orthorhombic Ga$_{4}$Mg [Imma] / r2SCAN / unscreened Drude plasma energy 8.87 eV / smallest principal Drude plasma energy ħω_p 8.75 eV / lowest plasmon energy ħω_pl 13.66 eV / localised surface plasmon Q factor (−ε$_{1}$/ε$_{2}$) for 633 nm light 1.7 / solar-weighted absorptance of an optically thick sample 12 % / visible light transmission (VLT) through a 10 nm film 10 %
orthorhombic Zn$_{3}$Cu$_{3}$Pd$_{2}$ [Pmmm] / r2SCAN / unscreened Drude plasma energy 6.75 eV / smallest principal Drude plasma energy ħω_p 5.64 eV / localised surface plasmon Q factor (−ε$_{1}$/ε$_{2}$) for 633 nm light 0.94 / solar-weighted absorptance of an optically thick sample 27 % / visible light transmission (VLT) through a 10 nm film 36 % / energy width ΔE of the hyperbolic window 0.00 eV
cubic Mo$_{4}$ZrY [F$\bar{4}$3m] / r2SCAN / unscreened Drude plasma energy 5.01 eV / lowest plasmon energy ħω_pl 10.20 eV / localised surface plasmon Q factor (−ε$_{1}$/ε$_{2}$) for 633 nm light 0.11 / solar-weighted absorptance of an optically thick sample 33 % / visible light transmission (VLT) through a 10 nm film 11 % / average interband ε₂ between 800 and 2500 nm 48
Ta6MnIn [Pm-3] / r2SCAN / unscreened Drude plasma energy 3.27 eV / lowest plasmon energy ħω_pl 19.92 eV / localised surface plasmon Q factor (−ε$_{1}$/ε$_{2}$) for 633 nm light 0.25 / solar-weighted absorptance of an optically thick sample 36 % / visible light transmission (VLT) through a 10 nm film 18 % / average interband ε₂ between 800 and 2500 nm 58
monoclinic Ga$_{2}$RuY [P2$_{1}$/m] / r2SCAN / unscreened Drude plasma energy 3.51 eV / smallest principal Drude plasma energy ħω_p 3.04 eV / lowest plasmon energy ħω_pl 16.15 eV / solar-weighted absorptance of an optically thick sample 45 % / visible light transmission (VLT) through a 10 nm film 26 % / energy width ΔE of the hyperbolic window 0.00 eV
tetragonal InCu$_{2}$La$_{2}$ [P4/mbm] / r2SCAN / unscreened Drude plasma energy 3.37 eV / smallest principal Drude plasma energy ħω_p 3.05 eV / lowest plasmon energy ħω_pl 11.94 eV / localised surface plasmon Q factor (−ε$_{1}$/ε$_{2}$) for 633 nm light 0.07 / solar-weighted absorptance of an optically thick sample 42 % / visible light transmission (VLT) through a 10 nm film 28 %
Y4Pd3Ga16 [P4/mmm] / r2SCAN / unscreened Drude plasma energy 3.69 eV / smallest principal Drude plasma energy ħω_p 2.45 eV / lowest plasmon energy ħω_pl 14.18 eV / localised surface plasmon Q factor (−ε$_{1}$/ε$_{2}$) for 633 nm light 0.15 / solar-weighted absorptance of an optically thick sample 36 % / visible light transmission (VLT) through a 10 nm film 15 %
ZrCu4Al [P6/mmm] / r2SCAN / unscreened Drude plasma energy 5.17 eV / smallest principal Drude plasma energy ħω_p 4.82 eV / lowest plasmon energy ħω_pl 14.55 eV / localised surface plasmon Q factor (−ε$_{1}$/ε$_{2}$) for 633 nm light 0.63 / solar-weighted absorptance of an optically thick sample 36 % / visible light transmission (VLT) through a 10 nm film 38 %
tetragonal InPd$_{4}$Mg$_{3}$ [I4/mmm] / r2SCAN / unscreened Drude plasma energy 7.38 eV / smallest principal Drude plasma energy ħω_p 7.30 eV / localised surface plasmon Q factor (−ε$_{1}$/ε$_{2}$) for 633 nm light 1.5 / solar-weighted absorptance of an optically thick sample 24 % / visible light transmission (VLT) through a 10 nm film 51 % / average interband ε₂ between 800 and 2500 nm 9.0
TiTaFeIr [F-43m] / r2SCAN / unscreened Drude plasma energy 3.96 eV / lowest plasmon energy ħω_pl 17.03 eV / solar-weighted absorptance of an optically thick sample 42 % / visible light transmission (VLT) through a 10 nm film 21 % / average interband ε₂ between 800 and 2500 nm 38
tetragonal Al$_{9}$MgSc$_{2}$ [P4/mmm] / r2SCAN / unscreened Drude plasma energy 5.61 eV / smallest principal Drude plasma energy ħω_p 5.24 eV / lowest plasmon energy ħω_pl 15.32 eV / localised surface plasmon Q factor (−ε$_{1}$/ε$_{2}$) for 633 nm light 0.09 / solar-weighted absorptance of an optically thick sample 33 % / visible light transmission (VLT) through a 10 nm film 10 %
rhombohedral Hf$_{2}$AsS$_{2}$ [R$\bar{3}$m] / r²SCAN+rVV10 / unscreened Drude plasma energy 3.51 eV / smallest principal Drude plasma energy ħω_p 0.81 eV / lowest plasmon energy ħω_pl 7.86 eV / interband transition threshold 0.75 eV / solar-weighted absorptance of an optically thick sample 60 % / visible light transmission (VLT) through a 10 nm film 59 %
rhombohedral InGe$_{6}$Se$_{8}$ [R$\bar{3}$] / r²SCAN+rVV10 / unscreened Drude plasma energy 1.37 eV / smallest principal Drude plasma energy ħω_p 1.08 eV / lowest plasmon energy ħω_pl 0.82 eV / optical transparency window width ΔE above the plasmon 0.00 eV / solar-weighted absorptance of an optically thick sample 65 % / visible light transmission (VLT) through a 10 nm film 36 %
NaCaNi [P-3m1] / r2SCAN / unscreened Drude plasma energy 4.23 eV / smallest principal Drude plasma energy ħω_p 3.52 eV / lowest plasmon energy ħω_pl 6.44 eV / localised surface plasmon Q factor (−ε$_{1}$/ε$_{2}$) for 633 nm light 0.66 / solar-weighted absorptance of an optically thick sample 37 % / visible light transmission (VLT) through a 10 nm film 53 %
cubic BiRu$_{6}$La$_{12}$ [Im$\bar{3}$] / r2SCAN / unscreened Drude plasma energy 2.09 eV / lowest plasmon energy ħω_pl 10.70 eV / localised surface plasmon Q factor (−ε$_{1}$/ε$_{2}$) for 633 nm light 0.08 / solar-weighted absorptance of an optically thick sample 42 % / visible light transmission (VLT) through a 10 nm film 21 % / average interband ε₂ between 800 and 2500 nm 36
tetragonal PtLi$_{2}$P$_{2}$ [P4/mbm] / r2SCAN / unscreened Drude plasma energy 3.82 eV / smallest principal Drude plasma energy ħω_p 2.70 eV / lowest plasmon energy ħω_pl 18.69 eV / solar-weighted absorptance of an optically thick sample 67 % / visible light transmission (VLT) through a 10 nm film 64 % / energy width ΔE of the hyperbolic window 0.00 eV
tetragonal TlOsSc$_{2}$ [P4/mmm] / r2SCAN / unscreened Drude plasma energy 4.67 eV / smallest principal Drude plasma energy ħω_p 4.02 eV / lowest plasmon energy ħω_pl 11.87 eV / solar-weighted absorptance of an optically thick sample 44 % / visible light transmission (VLT) through a 10 nm film 20 % / energy width ΔE of the hyperbolic window 0.05 eV
orthorhombic HfSi$_{2}$ [Fddd] / r2SCAN / unscreened Drude plasma energy 5.90 eV / smallest principal Drude plasma energy ħω_p 5.56 eV / lowest plasmon energy ħω_pl 19.41 eV / solar-weighted absorptance of an optically thick sample 43 % / visible light transmission (VLT) through a 10 nm film 19 % / energy width ΔE of the hyperbolic window 0.00 eV [experimental value: HfSi2 (Cmcm): plasma energy 1.5 eV (Drude parameters from optical data collated by Nava et al.)]
hexagonal In$_{3}$Pd$_{3}$Sr [P6$_{3}$/m] / r2SCAN / unscreened Drude plasma energy 3.67 eV / smallest principal Drude plasma energy ħω_p 2.42 eV / lowest plasmon energy ħω_pl 7.74 eV / localised surface plasmon Q factor (−ε$_{1}$/ε$_{2}$) for 633 nm light 0.75 / solar-weighted absorptance of an optically thick sample 33 % / visible light transmission (VLT) through a 10 nm film 33 %
NbPtGa2 [P4/mmm] / r2SCAN / unscreened Drude plasma energy 5.10 eV / smallest principal Drude plasma energy ħω_p 4.79 eV / lowest plasmon energy ħω_pl 17.23 eV / solar-weighted absorptance of an optically thick sample 45 % / visible light transmission (VLT) through a 10 nm film 23 % / energy width ΔE of the hyperbolic window 0.00 eV
tetragonal Mo$_{4}$W$_{5}$Nb [P4/mmm] / r2SCAN / unscreened Drude plasma energy 6.64 eV / smallest principal Drude plasma energy ħω_p 6.12 eV / lowest plasmon energy ħω_pl 12.37 eV / solar-weighted absorptance of an optically thick sample 36 % / visible light transmission (VLT) through a 10 nm film 17 % / energy width ΔE of the hyperbolic window 0.00 eV
orthorhombic Ga$_{3}$Au$_{2}$Sr$_{3}$ [Cmcm] / r2SCAN / unscreened Drude plasma energy 3.04 eV / smallest principal Drude plasma energy ħω_p 2.05 eV / lowest plasmon energy ħω_pl 11.53 eV / localised surface plasmon Q factor (−ε$_{1}$/ε$_{2}$) for 633 nm light 0.61 / solar-weighted absorptance of an optically thick sample 37 % / visible light transmission (VLT) through a 10 nm film 40 %
AcRh2Sn [R-3m] / r2SCAN / unscreened Drude plasma energy 3.99 eV / smallest principal Drude plasma energy ħω_p 2.85 eV / lowest plasmon energy ħω_pl 11.49 eV / solar-weighted absorptance of an optically thick sample 43 % / visible light transmission (VLT) through a 10 nm film 25 % / energy width ΔE of the hyperbolic window 0.00 eV
trigonal V$_{2}$C [P$\bar{3}$m1] / r2SCAN / unscreened Drude plasma energy 2.75 eV / smallest principal Drude plasma energy ħω_p 2.68 eV / lowest plasmon energy ħω_pl 12.40 eV / solar-weighted absorptance of an optically thick sample 42 % / visible light transmission (VLT) through a 10 nm film 15 % / energy width ΔE of the hyperbolic window 0.00 eV